Simulation summary

[r2SCAN] W₅Ge₃ in I4/mcm: mean Bader charge on tungsten atoms = 0.34 e, mean Bader charge on germanium atoms = -0.57 e
[r2SCAN] Al₆AgPdBa₂ in R3̄m: real part of the relative permittivity at 633 nm = 2.0, imaginary part of the relative permittivity at 633 nm = 24
[LDA] Bi₂PbS₄ in R3̄m, isolated sheet, number of layers: 1: calculated electronic band gap = 0.98 eV
[HSE06] La₄₀O₆₀ glass, chromium-on-lanthanum substitution (Cr_La), mean of the individual site values (remark: this method missed its lab check; a learned potential made the glass; only 3 of 6 sites gave a value; often inside a band): vertical (Franck–Condon) +2 → +3 transition level above the VBM = -0.21 eV, vertical transition level (+2 → +3), depth below the conduction band minimum = 4.98 eV
[rVV10] Pb₄H₆Cl₁₀Si₄ in P1̄ (remark: doubtful): m_h* (harmonic average over directions) = 4.507 mₑ
[r2SCAN] MgLa₄ in I4/m: maximum ρλ over the transport axes = 17.4 ×10⁻¹⁶ Ω m²
[r²SCAN with HSE06 band edges] Ga₄ZnAs₄S in R3m, vanadium-on-zinc substitution, in the growth limit that most favours this defect: ΔH_f (E_F = E_VBM + E_g/2) = 1.22 eV
[r²SCAN+SOC] Co₃Fe in Imma: spin contribution to the magnetization = 2.24 T
[r²SCAN+rVV10] Fe(110) on a BaF₂(110) substrate (remark: this method failed a lab check: work of separation): ideal work of separation = 0.399 J/m²
[r2SCAN] PtMgGd in P6̄2m: magnetic polarization J = 1.36 T, spin polarization at the Fermi level = 27 % [experimental value: net moment 2.41 μB/atom]
[r²SCAN+rVV10] NaMgAs(001) on a BeO(101̄0) substrate: ideal work of separation = 0.81 J/m², minimum atom–atom distance between film and substrate = 2.19 Å, interface dipole = -1.22 eV
[PBEsol] Zn₂Si₂P₃Sb in C2: lowest q = 0 optical phonon frequency ν_opt (minus sign if imaginary) = 81.52 cm-1
[QSGW with the vertex] ScKTe₂ in R3̄m: vertex-corrected QSGW band gap = 1.92 eV, minimum direct band gap from QSGW with vertex corrections = 2.53 eV
[HSE06] Ga₄Fe₆Si₅Ge₃ in Amm2 (remark: doubtful: it includes the strain energy of another functional's geometry): energy of mixing ΔE_mix (reference states: Fe₃Ga₂Si₄ and Fe₃Ga₂Ge₄, both in space group Cmcm) = 88.62 meV per atom
[r2SCAN] Ni2RuGa3 in P4/mmm: reflectance at a wavelength of 450 nm = 40 %, reflectance at a wavelength of 550 nm = 48 %, reflectance at a wavelength of 633 nm = 52 %, reflectance at a wavelength of 650 nm = 54 %
[r²SCAN+rVV10] NbFrOBr₄ in C2: energy above the ground-state hull = 10 meV per atom, calculated density = 5.13 g/cm^3, formation energy with SOC = -1.705 eV atom⁻¹
[r2SCAN] CsMg2Zn2P3 in P-4m2: shortest Zn–P bond length = 2.42 Å, shortest Mg–P bond length = 2.49 Å, shortest Cs–P bond length = 3.80 Å
[rev-vdW-DF2] PbLa₂I₂ in R3̄m, (001)-plane biaxial strain: +1%: effective mass of electrons = 0.36 mₑ
[r2SCAN] PdCo₂Sc₄ in R3̄m: DOS at E_F = 0.50 per eV per atom
[r2SCAN] strontium tellurite (SrTeO₃) in P2₁/c, T = 600 K: lattice thermal conductivity = 1.1 W m⁻¹ K⁻¹, monoisotopic lattice thermal conductivity = 1.2 W m⁻¹ K⁻¹, lattice thermal conductivity at a grain size of 100 nm = 1.0 W m⁻¹ K⁻¹, phonon thermal diffusivity = 0.51 mm²/s, isochoric heat capacity per unit volume = 2.26 MJ/(m³ K), C_v-weighted anharmonic phonon linewidth as % of frequency = 7.6
[r2SCAN] K2NaBiF6 in P21/c: energy above the ground-state hull = 26 meV per atom, cohesive energy per atom = 3.87 eV atom⁻¹, calculated density = 4.13 g/cm^3, formation energy with SOC = -2.780 eV atom⁻¹
[r2SCAN] Pt₂PaLi₂ in R3̄m: unscreened Drude plasma frequency ħω_p = 4.09 eV, lowest of the three principal unscreened plasma energies = 3.71 eV, lowest-energy plasmon = 10.98 eV, opaque-surface solar absorptance α_sol = 44 %, visible light transmission (VLT) through a 10 nm film = 21 %, energy width ΔE of the hyperbolic window = 0.00 eV
[r²SCAN+rVV10] Sn5TeSe5 in C2/m: DOS(E_F) (with SOC) = 0.42 per eV per atom
[r2SCAN] Pt₂PdCaO₆ in Cmmm: vibrational Helmholtz energy A_vib at 50 K = 72 meV per atom, vibrational Helmholtz energy A_vib at 100 K = 71 meV per atom, vibrational Helmholtz energy A_vib at 200 K = 63 meV per atom, vibrational Helmholtz energy A_vib at 298 K = 49 meV per atom, vibrational Helmholtz energy A_vib at 600 K = -30 meV per atom, vibrational Helmholtz energy A_vib at 1000 K = -190 meV per atom